First-principles data

Calculations on Ga3Ag2 (space group #164) with r2SCAN yield an interband ε2 at 3 eV of 8.1 and an interband ε2 at 5 eV of 3.1.

With r2SCAN+rVV10, we obtain for BaW6Te6 (space group P-6) (remark: with spin-orbit coupling) an E_hull (compound itself excluded from the hull) of 57 meV per atom.

Calculations on Rh3RuSc4 (space group #47) with r2SCAN yield a volume-normalized absorption cross section of a small nanosphere in water (400–700 nm) of 20 μm²/μm³ and a volume-normalized absorption cross section of a small nanosphere in water (700–1350 nm) of 5.3 μm²/μm³.

With r2SCAN with HSE06 band edges, we obtain for O vacancy in La3ONS2 (space group C2/m) (in the growth that favours it most) (remark: further charges may be stable) an E_form at the VBM (q = +2) of -3.95 eV and an E_form at the VBM (q = +1) of -1.94 eV.

With r2SCAN, we obtain for NbTaSi4 (space group #12) an EFG tensor eigenvalue Vzz for Ta of -3.40 ×10²¹ V/m², a ηQ(Ta) of 0.15, a magnitude of the Ta quadrupole coupling constant of 261 MHz, a position of the highest-frequency peak in the tantalum NQR spectrum of 55.8 MHz, an EFG tensor eigenvalue Vzz for Nb of -0.85 ×10²¹ V/m² and a ηQ(Nb) of 0.28.

With HSE06, we obtain for Ga3GeCN3 (space group Pm) a computed band gap of 3.2 eV.

Calculations on Pt2ZrVS8 (space group #156) (at 0.5 GPa) with rev-vdW-DF2 yield a density of states N(E) averaged over approximately EF ± 0.4 eV of 0.311 states/eV per atom, a spin polarization P close to the Fermi level of 59.06 % and a highest spin magnetic moment among all atomic sites of 1.210 μB.

Calculations on Hf9Mg2CaC3 (space group #164) with MACE-MPA-0 (machine-learned potential) yield a single-crystal elastic constant C44 of 63.97 GPa, a Poisson's ratio from the Hill-averaged bulk and shear moduli of 0.291, a longitudinal acoustic velocity (polycrystalline average) of 4.629 km s⁻¹, a transverse sound velocity vt of the polycrystalline aggregate of 2.515 km s⁻¹ and a Debye temperature ΘD from the average sound velocity of 313.2 K.

In experiments on LaSn3 (Pm-3m), the electron–phonon coupling constant is 0.8 (by McMillan's formula, experimental value quoted from Toxen et al.) and the superconducting temperature is 6 K (approximate value). Calculations on L12 lanthanum tristannide (space group #221) with r2SCAN yield a dimensionless electron–phonon coupling (EPC) strength λ of 1.11, a partial λ of the lowest three phonon branches relative to λ_tot of 42 %, a superconducting transition temperature of 6.4 K, a superconducting critical temperature Tc (anisotropic calculation) of 6.5 K, a superconducting transition temperature from the McMillan formula of 6.4 K and a critical temperature Tc estimated with the Allen–Dynes equation of 6.8 K.

With HSE06, we obtain for the Ta 4f7/2 level in tantalum tetratelluride (TaTe4) (space group #124) a binding energy relative to the Fermi level of 23.33 eV.

With r2SCAN, we obtain for Ti2MgCaO6 (space group #146) (remark: signs depend on the cell's orientation) a linear electro-optic coefficient r33 of 1.31 pm/V, a linear electro-optic coefficient r11 of 0.76 pm/V, a linear electro-optic coefficient r13 of -0.66 pm/V, a linear electro-optic coefficient r51 of 0.63 pm/V, a linear electro-optic coefficient r41 of 0.43 pm/V and a linear electro-optic coefficient r22 of 0.22 pm/V.

Calculations on C9H5ClN2O2 (space group #2) with r2SCAN+rVV10 yield a mean atoms-in-molecules (AIM) basin volume for C of 8.3 Å³, a mean atoms-in-molecules (AIM) basin volume for H of 5.9 Å³, a mean atoms-in-molecules (AIM) basin volume for O of 14.2 Å³, a mean atoms-in-molecules (AIM) basin volume for N of 15.7 Å³ and a mean atoms-in-molecules (AIM) basin volume for Cl of 29.5 Å³.

Calculations on the (110) surface of NaLiZnSe2 (space group C2/m) (15.2 Å film) with r2SCAN yield a surface electron affinity (EA) of 2.9 eV.

With r2SCAN, we obtain for Sc4FeIn (space group C2/c) a plasma frequency ωp of 1.94 eV, a root-mean-square Fermi velocity of 1.94 ×10⁵ m/s, a λ × ρ0 of 28.0 ×10⁻¹⁶ Ω m², a ħω_p,min of 1.79 eV, a largest principal plasma frequency of 2.15 eV and a ρ × λ (best axis) of 22.6 ×10⁻¹⁶ Ω m².

With HSE06+BSE, we obtain for AuSbO4 (space group #15) a ground-state direct-exciton binding energy of 1.886 eV and a lowest bright exciton energy of 3.096 eV.

With r2SCAN+U, we obtain for Sn2MnSr2O8 (space group #12) (T/K = 600) a phonon thermal conductivity in the a direction inside one 100 nm grain of 2.5 W/m-K, a single-grain lattice thermal conductivity κl (b axis, 100 nm grain) of 3.9 W/m-K and a lattice thermal conductivity along the c axis within a single 100 nm grain of 3.3 W/m-K.

With r2SCAN, we obtain for HfNb2O5 (space group P-1) a mass per unit volume of 6.64 g/cm^3, an E_hull (compound itself excluded from the hull) of 58 meV per atom and a cohesion energy of 7.17 eV/atom.

With r2SCAN, we obtain for a neutral W vacancy in Gd2WO6 (space group P212121) a ΔM_tot per vacancy of 2 μB.

Calculations on CsCuPuSe3 (space group Cmcm) with r2SCAN+rVV10 yield a magnitude of the Cu quadrupole coupling constant of 0.981 MHz and a position of the highest-frequency peak in the copper NQR spectrum of 0.509 MHz.

With r2SCAN, we obtain for AgSbSe2 (space group I41/amd) an unscreened Drude plasma frequency ħω_p of 2.02 eV, a lowest of the three principal unscreened plasma energies of 0.70 eV, a lowest plasmon frequency of 16.38 eV, an αs (opaque sample) of 39 %, a daylight transmittance of a 10 nm film of 20 % and an energy width ΔE of the hyperbolic window of 0.00 eV.

Calculations on FeBeSi (space group #107) with HLE17 (remark: doubtful: the gap is so narrow that the bands may be inverted) yield a hole effective mass (harmonic mean over directions) of 0.307 m0.

With r2SCAN, we obtain for MgMo3S4 (space group P-1) a second-order elastic constant C24 of 11.3 GPa, a second-order elastic constant C25 of 0.3 GPa, a second-order elastic constant C26 of -9.9 GPa, a second-order elastic constant C34 of -15.0 GPa, a second-order elastic constant C35 of 15.5 GPa and a second-order elastic constant C36 of -0.3 GPa.

Calculations on VZn2IO7 (space group #7) with r2SCAN (remark: signs depend on the cell's orientation) yield a piezo coefficient d31 of 2.9 pC/N, a piezo coefficient d32 of -7.3 pC/N, a piezo coefficient d33 of -5.7 pC/N and a piezo coefficient d35 of -2.4 pC/N.

Calculations on a (010)-oriented PtLa2MgO6 surface (space group #14) (5.6 Å thick) with HSE06 yield a computed band gap of 1.9 eV.

With r2SCAN, we obtain for Sc3Cu4Ge2Si2 (space group Immm) a number of 4p electrons per germanium atom in filled states of 3.6, a normalized first moment of the occupied Ge 4p projected density of states about EF of -3.41 eV, a number of 3p electrons per silicon atom in filled states of 3.3 and a normalized first moment of the occupied Si 3p projected density of states about EF of -3.27 eV.

Calculations on RhTbSr3O6 (space group #167) with r2SCAN yield a conduction-band density-of-states effective mass of 13 m0, a Nc at 300 K of 1.1e+21 cm⁻³, an energy offset of the second conduction band from the first of 0.00 eV, a hole effective mass mp* of 4.8 m0, a hole density-of-states effective mass of 9.0 m0 and an effective density of states in the valence band at 300 K of 6.8e+20 cm⁻³.

Calculations on RhTaCa (space group #129) with r2SCAN yield a mean atoms-in-molecules (AIM) charge on Ca of 1.34 e, a mean atoms-in-molecules (AIM) charge on Ta of 0.95 e and a mean atoms-in-molecules (AIM) charge on Rh of -2.29 e.

Calculations on Co2Ru2YLaB4 (space group #21) (uniaxially strained by -0.75% along [100]) with rev-vdW-DF2 yield a mean atomic volume of 14 A^3/atom.

Calculations on Mg2Sr3BaSb4 (space group #8) with MACE-MPA-0 (machine-learned potential) yield a mean atomic volume of 36 A^3/atom.

Calculations on the (101) surface of CsNaMoO4·2H2O (space group P212121) (ending in O over Cs, from the bulk band edges) with r2SCAN yield a surface ionization energy of 6.4 eV.

Calculations on Ca substituting for Ti in cubic TiS2 (space group Fd-3m) (1 in 16) with rMS-RPBEl yield a computed E_LUMO − E_HOMO of 0.000 eV.

With HSE06, we obtain for Be2YRbCl8 (space group #148) a computed direct band gap of 5.33 eV and a computed band-gap energy (incl. SOC) of 5.27 eV.